Sc₄Ni₂Ir (R3̄m, #166)
functional: DFT (r2SCAN)
energy above hull (E_hull): 46 meV/atom
energy of cohesion: 5.24 eV per atom
Fermi-level density of states: 0.42 per eV per atom
band value of the electronic specific heat coefficient: 7.00 mJ/(mol K²)
mass per unit volume: 6.51 g cm⁻³
formation enthalpy with spin-orbit coupling: -0.591 eV per atom

Pd3Zn (P63/mmc)
functional: DFT (r2SCAN)
energy above hull (E_hull): 43 meV/atom
energy of cohesion: 3.76 eV per atom
Fermi-level density of states: 1.15 per eV per atom
band value of the electronic specific heat coefficient: 10.84 mJ/(mol K²)
mass per unit volume: 10.97 g cm⁻³

NiCu (C2/m, #12)
functional: PBEsol+DMFT
coefficient of the T-linear term in the electronic heat capacity: 8.772 mJ/(mol K²)

ZrNi₄Zn (F4̄3m, #216)
functional: DFT (r2SCAN)
isochoric molar heat capacity at 50 K: 34.8 J/(mol K)
isochoric molar heat capacity at 100 K: 87.0 J/(mol K)
isochoric molar heat capacity at 200 K: 127.2 J/(mol K)
isochoric molar heat capacity at 298 K: 138.6 J/(mol K)
isochoric molar heat capacity at 600 K: 147.0 J/(mol K)
isochoric molar heat capacity at 1000 K: 148.8 J/(mol K)

Ni₂B (C2/m, #12)
functional: PBEsol+DMFT
coefficient of the T-linear term in the electronic heat capacity: 3.732 mJ/(mol K²)

MnNi₉Zn₂ (P4/mmm, #123)
functional: DFT (r2SCAN)
energy above hull (E_hull): 18 meV/atom
energy of cohesion: 4.14 eV per atom
Fermi-level density of states: 0.69 per eV per atom
band value of the electronic specific heat coefficient: 19.4 mJ/(mol K²)
mass per unit volume: 8.95 g cm⁻³

GdPdTl (P-62m)
functional: DFT (r2SCAN)
energy above hull (E_hull): 0.0 meV/atom
energy of cohesion: 4.09 eV per atom
Fermi-level density of states: 0.54 per eV per atom
band value of the electronic specific heat coefficient: 3.84 mJ/(mol K²)
mass per unit volume: 11.45 g cm⁻³
formation enthalpy with spin-orbit coupling: -0.720 eV per atom

Co₂Cu₂In₂BiSb (Pm, #6)
functional: PBEsol+DMFT
coefficient of the T-linear term in the electronic heat capacity: 14.656 mJ/(mol K²)

MgZnGa6 (P4/mmm)
functional: DFT (r2SCAN)
energy above hull (E_hull): 113 meV/atom
energy of cohesion: 2.48 eV per atom
Fermi-level density of states: 0.31 per eV per atom
band value of the electronic specific heat coefficient: 5.84 mJ/(mol K²)
mass per unit volume: 6.07 g cm⁻³

Sr₂CuZn₄Si₃ (P4̄m2, #115)
functional: DFT (r2SCAN)
energy above hull (E_hull): 69 meV/atom
energy of cohesion: 3.05 eV per atom
Fermi-level density of states: 0.28 per eV per atom
band value of the electronic specific heat coefficient: 6.5 mJ/(mol K²)
mass per unit volume: 5.19 g cm⁻³

BaY₅Ag₆ (Cmmm, #65)
functional: DFT (r2SCAN)
energy above hull (E_hull): 61 meV/atom
energy of cohesion: 3.57 eV per atom
Fermi-level density of states: 0.64 per eV per atom
band value of the electronic specific heat coefficient: 18.1 mJ/(mol K²)
mass per unit volume: 6.75 g cm⁻³

amorphous Fe₀.₅₆P₀.₁₈Si₀.₁₆Ta₀.₁ alloy
functional: DFT (r2SCAN)
remark: a learned potential made the glass
phonon contribution to the entropy at room temperature: 3.27 k_B per atom
phonon zero-point energy: 42.6 meV/atom

Rb₃Mo₂Cl₉ (P6₃/mmc, #194)
functional: r2SCAN+U+rVV10
isochoric molar heat capacity at 50 K: 147 J/(mol K)
isochoric molar heat capacity at 100 K: 241 J/(mol K)
isochoric molar heat capacity at 200 K: 309 J/(mol K)
isochoric molar heat capacity at 298 K: 329 J/(mol K)
isochoric molar heat capacity at 600 K: 344 J/(mol K)
isochoric molar heat capacity at 1000 K: 347 J/(mol K)

VRhIr (Cmcm, #63)
functional: DFT (r2SCAN)
energy above hull (E_hull): 79 meV/atom
energy of cohesion: 6.18 eV per atom
Fermi-level density of states: 0.97 per eV per atom
band value of the electronic specific heat coefficient: 6.84 mJ/(mol K²)
mass per unit volume: 14.07 g cm⁻³
formation enthalpy with spin-orbit coupling: -0.439 eV per atom

FeCu₂Zn (P4mm, #99)
functional: DFT (r2SCAN)
energy above hull (E_hull): 80 meV/atom
energy of cohesion: 3.47 eV per atom
Fermi-level density of states: 0.37 per eV per atom
band value of the electronic specific heat coefficient: 3.48 mJ/(mol K²)
mass per unit volume: 8.56 g cm⁻³

amorphous Si18Te82
functional: r2SCAN+rVV10
remark: a learned potential made the glass
phonon contribution to the entropy at room temperature: 5.56 k_B per atom
phonon zero-point energy: 24.0 meV/atom

Sc3InAl2N6 (P-3m1)
functional: DFT (r2SCAN)
lowest q = 0 optical phonon frequency ν_opt (minus sign if imaginary): 93.52 cm-1
average linear thermal expansion coefficient at room temperature: 8.502 10⁻⁶/K
Grüneisen constant γ at room temperature: 1.950
molar heat capacity at constant pressure and 300 K: 227.5 J/(mol K)
absolute entropy at 298.15 K: 200.0 J/(mol K)

Y₅Nb₂O₁₂ (C2/m, #12)
functional: DFT (r2SCAN)
vib. entropy (50 K): 19 J/(mol K)
vib. entropy (100 K): 84 J/(mol K)
vib. entropy (200 K): 238 J/(mol K)
vib. entropy (298 K): 372 J/(mol K)
vib. entropy (600 K): 663 J/(mol K)
vib. entropy (1000 K): 895 J/(mol K)

Co₂GeO₄ (R3̄m, #166)
functional: r2SCAN+U
isochoric molar heat capacity at 50 K: 13.3 J/(mol K)
isochoric molar heat capacity at 100 K: 48.3 J/(mol K)
isochoric molar heat capacity at 200 K: 103.6 J/(mol K)
isochoric molar heat capacity at 298 K: 132.3 J/(mol K)
isochoric molar heat capacity at 600 K: 161.7 J/(mol K)
isochoric molar heat capacity at 1000 K: 169.4 J/(mol K)

amorphous silicon calcium oxynitride (Ca/(Si+Ca) = 0.11, N/(N+O) = 0.59)
functional: r2SCAN+rVV10
remark: a learned potential made the glass
phonon contribution to the entropy at room temperature: 1.46 k_B per atom
phonon zero-point energy: 105 meV/atom

Ca₃InGa₃ (C2/m, #12)
functional: DFT (r2SCAN)
energy above hull (E_hull): 36 meV/atom
energy of cohesion: 3.00 eV per atom
Fermi-level density of states: 0.47 per eV per atom
band value of the electronic specific heat coefficient: 7.77 mJ/(mol K²)
mass per unit volume: 4.15 g cm⁻³

TiNbVSn(110) (F4̄3m, #216), 4.5 Å thick
functional: PBEsol+DMFT
coefficient of the T-linear term in the electronic heat capacity: 17.316 mJ/(mol K²)

Ba3InTi2O9 (P-3m1)
functional: DFT (r2SCAN)
energy above hull (E_hull): 28 meV/atom
energy of cohesion: 5.86 eV per atom
Fermi-level density of states: 0.36 per eV per atom
band value of the electronic specific heat coefficient: 12.8 mJ/(mol K²)
mass per unit volume: 6.23 g cm⁻³

Sc₄ZrP₅ (Immm, #71)
functional: DFT (r2SCAN)
energy above hull (E_hull): 2 meV/atom
energy of cohesion: 5.55 eV per atom
Fermi-level density of states: 0.19 per eV per atom
band value of the electronic specific heat coefficient: 4.4 mJ/(mol K²)
mass per unit volume: 3.79 g cm⁻³

Cs₂LiTlCl₆ (Fm3̄m, #225)
functional: r2SCAN+rVV10
isochoric molar heat capacity at 50 K: 120 J/(mol K)
isochoric molar heat capacity at 100 K: 190 J/(mol K)
isochoric molar heat capacity at 200 K: 230 J/(mol K)
isochoric molar heat capacity at 298 K: 240 J/(mol K)
isochoric molar heat capacity at 600 K: 247 J/(mol K)
isochoric molar heat capacity at 1000 K: 249 J/(mol K)

Co2Mn3O8 (Pmn21)
functional: r2SCAN+U
isochoric molar heat capacity at 50 K: 18 J/(mol K)
isochoric molar heat capacity at 100 K: 70 J/(mol K)
isochoric molar heat capacity at 200 K: 170 J/(mol K)
isochoric molar heat capacity at 298 K: 231 J/(mol K)
isochoric molar heat capacity at 600 K: 295 J/(mol K)
isochoric molar heat capacity at 1000 K: 313 J/(mol K)

SrLa₃Rh₈ (R3m, #160)
functional: DFT (r2SCAN)
energy above hull (E_hull): 0.0 meV/atom
energy of cohesion: 5.38 eV per atom
Fermi-level density of states: 0.60 per eV per atom
band value of the electronic specific heat coefficient: 16.8 mJ/(mol K²)
mass per unit volume: 9.81 g cm⁻³

Sr8Al7 (P213)
functional: DFT (r2SCAN)
energy above hull (E_hull): 0.0 meV/atom
energy of cohesion: 2.88 eV per atom
Fermi-level density of states: 0.18 per eV per atom
band value of the electronic specific heat coefficient: 6.5 mJ/(mol K²)
mass per unit volume: 2.85 g cm⁻³

Ru2In3Pb (Pmmm)
functional: PBEsol+DMFT
coefficient of the T-linear term in the electronic heat capacity: 9.270 mJ/(mol K²)

Cu2InAlSe2S2 (C2)
functional: DFT (r2SCAN)
isochoric molar heat capacity at 50 K: 61.6 J/(mol K)
isochoric molar heat capacity at 100 K: 116.8 J/(mol K)
isochoric molar heat capacity at 200 K: 166.4 J/(mol K)
isochoric molar heat capacity at 298 K: 183.2 J/(mol K)
isochoric molar heat capacity at 600 K: 195.2 J/(mol K)
isochoric molar heat capacity at 1000 K: 197.6 J/(mol K)

InAl₄N₅ (I4̄, #82)
functional: DFT (PBEsol)
lowest q = 0 optical phonon frequency ν_opt (minus sign if imaginary): 196.4 cm-1
average ε∞: 5.180
average linear thermal expansion coefficient at room temperature: 3.321 10⁻⁶/K
Grüneisen constant γ at room temperature: 0.784
molar heat capacity at constant pressure and 300 K: 162.3 J/(mol K)
absolute entropy at 298.15 K: 125.9 J/(mol K)
experiment: Al0.8In0.2N (alloy, P63mc): electronic permittivity = 4.8 (film, along c, 300 K, spectroscopic ellipsometry)

Ni₄CuZn₇ (P1̄, #2)
functional: DFT (r2SCAN)
energy above hull (E_hull): 66 meV/atom
energy of cohesion: 2.88 eV per atom
Fermi-level density of states: 0.41 per eV per atom
band value of the electronic specific heat coefficient: 11.5 mJ/(mol K²)
mass per unit volume: 8.64 g cm⁻³